DFT results

Compound & Space group & System & Theory & Remark & Result & observed \\
\hline
Sn₂GaBr₄Cl & No. 140 & - & r²SCAN & - & crystallographic density D_x 4.64 g/cm^3; crystal binding energy relative to isolated atoms 2.80 eV atom⁻¹ & - \\
VRhO₄ & No. 65 & - & r²SCAN & - & maximum local moment m_max 0.39 Bohr magnetons; magnetization 0.04 T; spin polarization ratio at the Fermi energy (absolute value) 55 %; energy advantage of parallel spin alignment over the best alternative arrangement 6 meV per magnetic atom & - \\
ThSrO₃ & No. 161 & - & HSE & - & calculated energy gap 5.2 eV & - \\
Pd₂SrO₄ & No. 88 & - & r²SCAN & - & crystallographic density D_x 6.52 g/cm^3; E_hull (compound itself excluded from the hull) 48 meV/atom; crystal binding energy relative to isolated atoms 4.36 eV atom⁻¹; electronic DOS g(E_F) 0.34 per eV per atom & - \\
CaLaNSe & R3m & - & r²SCAN & - & maximum electromechanical coupling coefficient k_t² 7.9 %; d_33,max 27.8 pC/N; largest e_33 over all crystal orientations 1.44 C/m²; largest thin-film transverse piezoelectric coefficient e31,f 1.51 C/m²; maximum piezoelectric voltage constant g_33 102.4 mV m/N; max. harvester FoM e31,f²/ε 9.6 GPa & - \\
Ru₂Si(013) surface & No. 62 & - & learned potential, on a structure that it relaxed and DFT didn't & - & N adsorption energy from a machine-learned potential (structure relaxed with the same potential) -0.74 eV; O adsorption energy from a machine-learned potential (structure relaxed with the same potential) -0.30 eV; E_ads(N) − E_ads(O) (MLIP relaxation and energies) -0.44 eV & - \\
Mg3Ir & P63/mmc & - & r²SCAN & - & crystallographic density D_x 5.98 g/cm^3; E_hull (compound itself excluded from the hull) 16 meV/atom; crystal binding energy relative to isolated atoms 3.40 eV atom⁻¹; electronic DOS g(E_F) 0.35 per eV per atom & - \\
Co₄La₂Ba₂O₁₁ & No. 65 & - & r2SCAN+U & - & E_f -2.3 eV atom⁻¹ & - \\
Sc2TiCu2Si3 & Cmcm & - & GGA-PBE & - & net magnetic moment μ 0.0 μB per atom & - \\
Mn4Co4N & I4/mmm & double counting: fixed, kelvin: 600 & PBEsol+DMFT at 600 K with a fixed double counting, paramagnetic & - & DMFT-calculated electronic gap of the paramagnet 0.0 eV; maximum persistent local moment μ_loc (one Cartesian component, paramagnetic DMFT) 3.3 Bohr magnetons; maximum instantaneous local moment along a single axis (DMFT) 3.49 Bohr magnetons & - \\
Ba₂Tl₂O₅ & No. 62 & - & HSE & - & calculated minimum vertical gap between the valence and conduction bands 1.24 eV; calculated band gap with SOC 1.25 eV & - \\
PbHoF5 & C2/c & - & HSE & 4f levels left out & calculated energy gap 6.6 eV & - \\
PdBi & Cm & - & r²SCAN & - & net magnetic moment μ 0.0 μB per atom & - \\
Rh & Fm-3m & Pt substituting for Rh, 1 in 27 & GGA-PBEsol & - & near-Fermi-level density of states (DOS, window half-width ≈ 0.4 eV) 1.359 states/eV per atom & - \\
ScAuGe & P63mc & - & GGA-PBEsol & - & unit cell dimension a 4.310 Å; c-axis lattice parameter 6.785 Å; crystallographic density D_x 9.568 g/cm^3; mean nearest-neighbor separation 2.659 Å; distance from scandium to the closest atom in its first coordination shell 2.826 Å; maximum distance from Sc to its first-shell neighbors 3.393 Å & a = 4.308, c = 6.846 Å (X-ray diffraction) \\
HfAuIn & F-43m & - & r²SCAN & - & crystallographic density D_x 12.30 g/cm^3; E_hull (compound itself excluded from the hull) -56 meV/atom; crystal binding energy relative to isolated atoms 4.59 eV atom⁻¹ & - \\